C1 Hf2 N3 Ta2 in P3m1 | HSE06 | average volume per atom: 11.2 Å³ per atom
Ru3Au5 in C2/m | r2SCAN | average volume per atom: 16.1 Å³ per atom
Se2 Si1 in P2₁/c | r2SCAN+D4 | average volume per atom: 26.9 Å³ per atom [experiment: Se2 Si1 (Ibam): volume = 28.25 Å³/atom (diffraction)]
Bi6 O15 P2 Zn1 in C2 | r2SCAN | average volume per atom: 14.3 Å³ per atom